Calculated properties

CaLaCrSnO6 (Pc) was studied in r2SCAN+U, where its Curie transition temperature equals 9.3 K, its T_MF equals 12 K, its Curie–Weiss θ equals 12 K, its spin-wave bandwidth equals 3.3 meV, its magnon stiffness equals 9.9 meV Å² and its exchange stiffness constant equals 0.10 pJ/m.
Pt3Bi2S2 (platinum bismuth sulfide) (I213) was studied in r²SCAN, where its stiffness matrix element C11 equals 110 GPa, its stiffness matrix element C12 equals 67.0 GPa and its stiffness matrix element C44 equals 8.0 GPa.
Within r²SCAN, Sm(BH4)3 (Fm-3c) is found to have a ΔH_f of -0.33 eV/atom.
Within r²SCAN, In3Ga2N5 (indium gallium nitride) (I-4m2) is found to have a lowest zone-center optical phonon frequency (negative if imaginary) of 84.71 cm⁻¹, a lattice thermal conductivity at 300 K, averaged over x, y and z of 67.76 W/(m K), a lattice thermal conductivity κ_⊥ (normal to c) at 300 K of 79.45 W/(m K) and an average lattice thermal conductivity of the isotopically pure crystal at 300 K of 70.89 W/(m K).
Within r2SCAN+U, BiCrBO5 (C2/c) is found to have an average Bader charge of Bi of 2.10 e, an average Bader charge of Cr of 2.05 e, an average Bader charge of B of 2.41 e and an average Bader charge of O of -1.31 e.
The (010) surface of Mn-Co-Ni-Al compound Mn8CoNi9Al18 (C2/m) was studied in r²SCAN, where its WF equals 4.65 eV.
Within r²SCAN, Sr8In2P (strontium indium phosphide) (C2/m) is found to have a maximum ρλ over the transport axes of 152 ×10⁻¹⁶ Ω m² and a degree of transport spin polarisation of -5 %.
BaCu2Si (barium copper silicide) (Cmcm) was studied in r²SCAN, where its ε_2 at 3 eV excluding the intraband (Drude) term equals 9.2 and its ε_2 at 5 eV excluding the intraband (Drude) term equals 5.8.
SrPt5Ge2 (strontium platinum germanide) (Immm) was studied in r²SCAN, where its hyperbolic window width equals 0.00 eV and its mean imaginary part of the interband dielectric function from 800 to 2500 nm equals 37.
Fd-3m Si(110) on Fd-3m La2Hf2O7(110) was studied in r2SCAN+rVV10, where its work of interfacial separation equals 1.34 J m⁻², its shortest nearest-neighbor distance across the interface equals 1.72 Å and its interface dipole potential step ΔV equals 2.06 eV.
Within r2SCAN+rVV10 shifted to the HSE06 gap, Pb2Sb2S5 (Pnma) is found to have a calculated absorption onset relative to the band gap of 0.11 eV, an absorption threshold for vertical transitions at α = 10 μm⁻¹ of 2.10 eV, an α_direct at λ = 589 nm of 10 per μm and an ideal PCE at 0.5 μm absorber thickness (direct transitions only) of 27.3 %.
the Hf-Nb-Ru compound HfNbRu2 (Fm-3m) was studied in r²SCAN, where its ħω_p (intraband, unscreened) equals 4.87 eV, its lowest bulk plasmon energy equals 14.95 eV, its solar absorptivity of the opaque material equals 43 %, its luminous transmittance of a 10 nm thick film equals 17 % and its mean imaginary part of the interband dielectric function from 800 to 2500 nm equals 30.
K2MgNpO6 (potassium magnesium neptunium oxide) (Fm-3m) was studied in r²SCAN, where its ΔH_f equals -2.38 eV/atom.
Within r2SCAN with HSE06 band edges, K_{Li} in K2LiAlH6 (potassium lithium aluminum hydride) (R-3m) (in equilibrium with the competing phases the host would decompose into) is found to have a formation energy for E_F in the middle of the band gap of 1.36 eV.
The (11-20) surface of In5Te2SeS2 (R-3m) (8.3 Å film) was studied in rev-vdW-DF2, where its density of electronic states g(E) within roughly 0.2 eV on either side of the Fermi level equals 0.364 states/eV per atom.
barium metaniobate (BaNb2O6) (Pbcn) was studied in HSE, where its calculated E_g^dir equals 5.05 eV, its calculated band gap including spin-orbit coupling equals 5.05 eV, its density ρ equals 5.24 g/cm³ and its signed distance to the hull of all other phases (positive above) equals 36 meV atom⁻¹. Experimentally, BaNb2O6 (phase not stated) has a density of 5.44 g/cm³. Experimentally, BaNb2O6 (C2221) has a band gap of 3.77 eV (powder, diffuse reflectance).